Calculated properties

Crystal  Symmetry  System  experimental value  Functional  Remark  Formation energy [eV/atom]
Si1 Ta2  P6_3/mmc  -  Si1 Ta2 (tetragonal, I4/mcm): formation enthalpy = -126.4 kJ/mol  r2SCAN  -  -0.09
Al3 Au1 Sc3 Si2  P-62m  -  -  r2SCAN  -  -0.72
Mn2 Nb1 O7 P1  Cm  -  -  r²SCAN+U  -  -2.58
Ca0.5Sr0.5Rh2Ge2  I4/mmm  random alloy  -  r2SCAN  -  -0.85
Na3 O8 P2 Y1  C2/m  -  -  r2SCAN  -  -2.77
Mg8 S1 Se5 Sn2 Te4  Pm  -  -  WC  doubtful: it includes the strain energy of another functional's geometry  -0.93
Cu3 Ni1 Zn4  P4/mmm  -  -  r2SCAN  -  -0.14
Au14 Ge1 Mn1  Amm2  -  -  r2SCAN  -  -0.01
Ir1 Si1 Te1  P2_1/c  -  -  r2SCAN  -  -0.56
O18 Pb2 Se5 V3  Pnma  -  -  revPBE  it relaxed far from the starting structure  -1.24
Br3 Re1  R-3m  -  Br3 Re1 (phase not stated): formation enthalpy = -165 kJ/mol (298 K)  r²SCAN+rVV10  -  -0.44
cubic Sc2O3  Ia-3  -  formation enthalpy = -3.956 eV/atom (298 K, Kubaschewski thermochemical tables)  HSE06  -  -3.75
Hf2 Mo2 N1  R-3m  -  -  r2SCAN  -  -0.55
B4 N5 Sc1  I-4m2  -  -  PBEsol  -  -1.02
Al1 Na1 O4 Si1  I-4  -  Al1 Na1 O4 Si1 (nepheline, P63): formation enthalpy = -2092.1 kJ/mol (298.15 K)  RPA@r²SCAN  doubtful: it includes the strain energy of another functional's geometry  -3.05
O9 Sc1 Sr3 Ta2  P-3m1  -  -  r2SCAN  -  -3.36
As1 Cs1 K1  P6_3/mmc  -  -  r²SCAN+rVV10  -  -0.47
Be4 Te5 Zn1  I-4  -  -  r²SCAN+rVV10  -  -0.47
Ba1 In2 Sn2  I4/mmm  -  -  r2SCAN  -  -0.45
Mn1 P1 Se3  R-3  -  -  r²SCAN+rVV10  -  -0.51
MnV2O4  Fd-3m  -  -  rev-vdW-DF2  -  -2.18
Cl7 Cs3 Pu1  Cm  -  -  r²SCAN+U  -  -2.21
Ge11 Pb3  R3m  -  -  PET-OMAD-S (machine-learned potential)  -  0.17
C1 Li1 N1  Pnma  -  formation enthalpy = -121 kJ/mol, or -0.418 eV/atom  r2SCAN  -  -0.33
Bi11 Co1 Er10 Ni7 Zr1  P1  -  -  r²SCAN+rVV10  -  -0.77
Cu14 Ni1 Sn1  Amm2  -  -  r2SCAN  -  0.02
H1 Mo1 O2  Pnma  -  -  r²SCAN+U  -  -1.64
Pt7 Si2 Sr3  R-3m  -  -  r2SCAN  -  -0.99
BiIn2ScTe6  Cm  -  -  r²SCAN+D3(BJ)  -  -0.58
O6 Ti1 Zn2 Zr1  R3  -  -  N12  -  -2.44
LiSbF4  P213  -  -  r2SCAN  -  -2.72
La1 Mn1 O4  P2_1/c  -  -  r²SCAN+U  -  -2.54